Calculated properties

Calculations on Ge₃Si (No. 51) ((010) in-plane biaxial strain of -3%) with GGA-PBEsol (remark: without LO-TO splitting) yield a highest zone-center phonon frequency of 410 cm-1.
With r²SCAN, we obtain for BaAuSeF (No. 67) a rms displacement along one axis (F, 0 K) of 6.7 pm, a rms displacement along one axis (F, 300 K) of 11.9 pm, a rms displacement along one axis (Se, 0 K) of 4.5 pm, a rms displacement along one axis (Se, 300 K) of 11.8 pm, a rms displacement along one axis (Ba, 0 K) of 3.9 pm and a rms displacement along one axis (Ba, 300 K) of 10.4 pm.
With r²SCAN, we obtain for wurtzite BAs (P63mc) a r2SCAN gap without the coupling of 1.33 eV. In experiments on BAs (zincblende, F-43m), the band gap is 1.82 eV.
Calculations on intermetallic MnRhIr₂ (No. 123) with r²SCAN yield an electrons per atom (filled shells, Mn 3d) of 5.6, a band centre from the Fermi level (filled shells, Mn 3d) of -2.79 eV, an electrons per atom (filled shells, Rh 4d) of 8.2, a band centre from the Fermi level (filled shells, Rh 4d) of -3.05 eV, an electrons per atom (filled shells, Ir 5d) of 7.9 and a band centre from the Fermi level (filled shells, Ir 5d) of -3.35 eV.
With r2SCAN+rVV10, we obtain for Fm-3m NiSi2(110) on F-43m GaP(110) (remark: this method failed a lab check: work of separation) a work of separation of 1.57 J/m².
Calculations on intermetallic YCu₉Sn₂ (No. 127) with r²SCAN yield a field gradient Vzz (Y) of -3.16 ×10²¹ V/m², a field gradient's asymmetry (Y) of 0.00, a field gradient Vzz (Sn) of -7.72 ×10²¹ V/m² and a field gradient's asymmetry (Sn) of 0.44.
With G0W0@PBE, we obtain for TlHgCl3 (Pnma) (on the r2SCAN+rVV10 structure) a computed least direct gap of 4.03 eV. Experiment gives it a band gap of 2.74 eV (single crystal, 292 K, optical absorption edge).
With r²SCAN, we obtain for Ba₂CmSbO₆ (No. 148) an energy above hull of 0.0 meV/atom, a cohesive energy of 5.57 eV/atom, a density of 7.84 g/cm³, a net moment of 0.00 μB per formula unit and a formation energy with spin-orbit coupling of -2.821 eV/atom.
With r²SCAN, we obtain for YBiO₂S (No. 11) an electrons per atom (filled shells, Y 4d) of 1.4, a band centre from the valence band top (filled shells, Y 4d) of -3.38 eV, an electrons per atom (filled shells, Bi 6s) of 1.8, a band centre from the valence band top (filled shells, Bi 6s) of -9.05 eV, an electrons per atom (filled shells, Bi 6p) of 1.5 and a band centre from the valence band top (filled shells, Bi 6p) of -4.20 eV.
Calculations on intermetallic Sc₄Ni₅Zn (No. 123) with r²SCAN yield a density of states within about 0.2 eV of the Fermi level of 0.591 states/eV per atom.
Calculations on Ti4Co7Ni (P2/m) (at 5 GPa) with GGA-PBEsol yield a lowest optical phonon at the zone centre (negative if imaginary) of -52.26 cm⁻¹.
With r2SCAN+U shifted to the HSE06 gap, we obtain for titanium chloride (Ti₇Cl₁₆) (No. 14) a refractive index at 589 nm (along c) of 1.13, a refractive index at 589 nm (along b) of 1.81 and a refractive index at 589 nm (perpendicular to the bc plane) of 1.98.
Calculations on hole-type charge carriers in Sb₂OTe₂ (No. 12) with HSE06 + spin-orbit coupling yield a Seebeck coefficient at 600 K (doping 1e+18 per cm³) of -115 μV/K, a Seebeck coefficient at 600 K (doping 1e+19 per cm³) of 216 μV/K, a Seebeck coefficient at 600 K (doping 1e+20 per cm³) of 252 μV/K and a Seebeck coefficient at 600 K (doping 1e+21 per cm³) of 74 μV/K.
With PBEsol+DMFT, we obtain for lanthanum manganese phosphide (LaMnP₂) (No. 166) a computed band gap of 0.0 eV.
Calculations on Tm on Sc's site in ScAl7N8 (Cm) with r2SCAN with HSE06 band edges yield a zero phonon line (electron capture at charge +1) of 4.62 eV, a relaxation energy (electron capture at charge +1) of 0.65 eV, a mean phonon energy (electron capture at charge +1) of 71 meV, a lower bound on the Huang Rhys factor (electron capture at charge +1) of 9.2, a classical barrier to nonradiative capture (electron capture at charge +1) of 6.01 eV and an emission peak if radiative (electron capture at charge +1) of 3.97 eV.
Calculations on the Ba 3d5/2 XPS peak of BaFe₂(PO₄)₂ (No. 1) with r2SCAN+U yield a binding energy from the valence band top of 778.66 eV.